Computed values

aluminium antimonate (Cmmm) was studied in DD-RSH-CAM with spin-orbit coupling, where its computed excess of the least direct gap over the band gap by DD-RSH-CAM equals 0.00 eV.
Within r2SCAN's bands fitted to HSE06's (with spin-orbit coupling), CdZnGeS4 (I-4) is found to have a band gap of the bands used, in HSE06 with spin-orbit coupling of 3.02 eV.
Within HSE06 hybrid DFT, Tl2P2S6 (Immm) is found to have a computed band gap of 2.63 eV.
Within r2SCAN meta-GGA, LiSn2P2 (P-3m1) is found to have a volume of 23.0 Å³ per atom.
Si: silicon with 1 Au, 2 C and 2 H added, and 2 Si removed, structure 78f5d9 was studied in r2SCAN meta-GGA, where its energy from the start equals -0.57 eV.
Within DFT (PBE), hcp yttrium (under an applied pressure of 1 GPa) is found to have a volume of 32.0 Å³ per atom. Measurements on Y (P63/mmc) at ambient pressure find a volume of 33.01 Å³/atom (diffraction).
Within PET-OMAD-S+D3(BJ) (machine-learned potential), a 2D form of CuAlI4 (copper aluminum iodide) (C2/m) (1-layer) is found to have a cleavage energy of 0.45 J/m².
Within r2SCAN meta-GGA, RhAl (P63/mmc) (remark: doubtful) is found to have a mean Fermi velocity of 5.269 10⁵ m/s.
Within r2SCAN+U+rVV10, brucite-type manganese dihydroxide is found to have a density of 3.38 g/cm³ and an energy above competing phases of -24 meV/atom. Experiment gives Mn(OH)2 (P-3m1) a density of 3.258 g/cm³.
Within r2SCAN meta-GGA, the Th-Pt compound ThPt3 (I4/mmm) is found to have a volume of 19.0 Å³ per atom.
A 2D form of 2H-tantalum disulphide (P63/mmc) (1-layer) was studied in PBE+D3(BJ), where its cleavage energy equals 0.53 J/m².
Ti3SnC2 MAX phase (P63/mmc) was studied in r2SCAN meta-GGA, where its density equals 5.97 g/cm³, its energy above competing phases equals -32 meV/atom, its cohesive energy equals 6.32 eV/atom and its states at Fermi level equals 0.33 per eV per atom. Measurements on it find a density of 5.95 g/cm³ (theoretical density from lattice parameters).
Within r2SCAN+rVV10, Pb2GeS4 (P21) is found to have a static dielectric constant of 33.2.
Within DFT-LDA, ScInN2 (scandium indium nitride) (R3m) (+0.8% (0001) biaxial strain) is found to have an energy relative to the unstrained cell of 1.642 meV/atom and a mean in-plane stress, positive in tension of 2.246 GPa.
Within DFT (PBEsol), O_N (next to 2 Nb and 4 Ta) in TaNbN2 (tantalum niobium nitride) (Pmm2) (12.5% O-doped) (remark: doubtful) is found to have a density of states within about 0.4 eV of the Fermi level of 0.165 states/eV per atom.
cubic tripotassium bismuthide was studied in DFT-LDA, where its volume equals 36.0 Å³ per atom. Measurements on K3Bi (P63/mmc) find a volume of 45.17 Å³/atom (diffraction).
Within DFT (PBEsol), AlB2-type magnesium diboride (P6/mmm) (+1.6% uniaxial strain parallel to [0001]) is found to have a resistivity times mean free path, ρλ (in the basal plane) of 8.206 10⁻¹⁶ Ω m², a resistivity times mean free path, ρλ (along c) of 11.31 10⁻¹⁶ Ω m², an energy relative to the unstrained cell of 2.049 meV/atom and a uniaxial stress, positive in tension of 3.939 GPa.
CaGaSiH (P3m1) was studied in r2SCAN meta-GGA, where its computed band gap equals 0.50 eV.
MnTiBr5 (P-1) was studied in PBEsol+DMFT at 600 K, where its magnetic ions' share of the states at the poorer edge of that gap equals 87 %.
Within r2SCAN meta-GGA, Na2CdSbS4 (P-4) is found to have a density of 3.05 g/cm³, an energy above competing phases of 133 meV/atom and a cohesive energy of 2.94 eV/atom.
Within r2SCAN meta-GGA, Sc3Zr5Co4Si8 (scandium zirconium cobalt silicide) (Pm) is found to have a density of 5.48 g/cm³, an energy above competing phases of -3 meV/atom, a cohesive energy of 5.71 eV/atom and a states at Fermi level of 0.39 per eV per atom.
Within PBEsol+DMFT at 600 K with J = 0.1 eV, Na3CrO4 (sodium chromium oxide) (I-42m) (j: 0.1, double counting: following, kelvin: 600) is found to have a magnetic ions' share of the states at the poorer edge of the gap by DMFT, taken as 0 if there is no gap or a wide band sets it of 0.0 %.
Ga3IrTeS2 (Cm) was studied in r2SCAN+rVV10, where its density equals 7.08 g/cm³, its energy above competing phases equals 43 meV/atom and its cohesive energy equals 4.21 eV/atom.
CsNiTaTeSe2 (Cmcm) was studied in r2SCAN+rVV10, where its density equals 6.90 g/cm³, its cohesive energy equals 4.46 eV/atom and its states at Fermi level equals 0.255 per eV per atom.
Within r2SCAN meta-GGA, VSeCl (I41md) is found to have a density of 4.18 g/cm³ and a cohesive energy of 4.07 eV/atom.
SnGe3 (tin germanide) (P-6m2) was studied in WC, where its computed gap between filled and empty levels equals 0.000 eV.
the Yb-Hg-Pb compound YbHgPb (P63/mmc) was studied in r2SCAN meta-GGA, where its volume equals 26.9 Å³ per atom.
Within DFT (PBEsol), the La-Rh-Pd-Ga compound LaRh5Pd2Ga9 (I4mm) is found to have a mean linear thermal expansion at 300 K in the full quasi-harmonic approximation by PBEsol of 13.1 10⁻⁶/K and a share of the other modes' expansion at 300 K that stiffening modes cancel, by PBEsol of 0.0 %.
InGa2AlAs4 (P-4m2) was studied in PET-OMAD-S (machine-learned potential) (remark: without LO-TO splitting), where its highest zone-center phonon frequency equals 359 cm⁻¹.
Within rev-vdW-DF2, a 2D form of graphite (carbon) (P63/mmc) (1-layer) is found to have a cleavage energy of 0.37 J/m².
Ge-containing Si(001) in equilibrium with a reservoir of H at Δμ = −0.08 eV was studied in r2SCAN meta-GGA, where its surface energy equals 0.357 J/m², its clearing potential equals -1.06 eV, its distance to a phase boundary equals 0.084 eV and its segregation energy equals -0.0171 eV.
Within an optimally tuned hybrid (PBE-based, with a spin-orbit correction), In3ICl2 (C2/m) is found to have a computed excess of the least direct gap over the band gap, by the optimally tuned hybrid of 0.00 eV.